Computed values

compound; space group; system; method; remark; result; expt.
ordered Ga0.125Al0.875N; Cm; neutral missing N atom (v_N), at the N-rich extreme; r2SCAN meta-GGA; -; defect formation enthalpy ΔHf 5.77 eV; -
Fe2B2O5; P1; -; r²SCAN+U; -; calculated direct band gap 2.63 eV; Fe2B2O5 (P-1): band gap 3.6 eV (absorption edge from diffuse reflectance)
ZrNBr; R-3m; interstitial Zr; r²SCAN+rVV10 with HSE06 band edges; further charges may be stable; "number of singly occupied orbitals in the +4 charge state 0.00; number of singly occupied orbitals in the +3 charge state 1; number of singly occupied orbitals in the +2 charge state 2"; -
ordered Hg0.5Zn0.5S; P-4m2; La substitutional on Hg (La_Hg), under the most favorable growth conditions for the defect; r²SCAN with HSE06 band edges; -; defect formation energy E^f for a mid-gap Fermi level 1.16 eV; -
SrCu2As2 (103); I4/mmm; -; RPBE; -; "H adsorption energy (RPBE) 0.50 eV; O adsorption energy (RPBE) 0.29 eV; RPBE adsorption energy difference E_ads(H) − E_ads(O) 0.21 eV"; -
HfCu; P4/nmm; (102) surface; GGA-PBEsol; -; WF 4.14 eV; -
Au2SiTe3; Cc; -; r²SCAN+rVV10; -; "avg. Bader vol. (Au) 25.4 Å³; avg. Bader vol. (Si) 16.4 Å³; avg. Bader vol. (Te) 33.3 Å³"; -
Hf4IrAs; P4/mcc; -; r2SCAN meta-GGA; -; "abs. cross section per particle volume (small sphere in water, 400–700 nm) 15 μm²/μm³; abs. cross section per particle volume (small sphere in water, 700–1350 nm) 5.1 μm²/μm³"; -
Sr2SiO3Cl2; I4/m; at a temperature of 300 K; r2SCAN meta-GGA; -; "heat-carrier mean free path (median) 12 nm; median speed of heat-carrying phonons 2.2 km s⁻¹; median τ of heat-carrying phonons 3.8 ps"; -
TaSbSe4; C2/m; -; r²SCAN+rVV10; -; "wavelength of the dip in reflectivity 480 nm; dip reflectivity R_dip 31 %"; -
SrCaAuBi; F-43m; -; r²SCAN+rVV10; -; "energy above the ground-state hull 54 meV atom⁻¹; cohesive energy of the solid 3.56 eV/atom; mass per unit volume 7.68 g/cm3; formation energy per atom including spin-orbit coupling -0.909 eV/atom"; -
YRuAl5; P4/mmm; -; r2SCAN meta-GGA; -; "modulus of rigidity (G) 74.0 GPa; elastic modulus 178 GPa; transverse contraction ratio 0.21; mass per unit volume 4.26 g/cm3; bulk modulus under hydrostatic loading 101 GPa; A^U 0.13"; -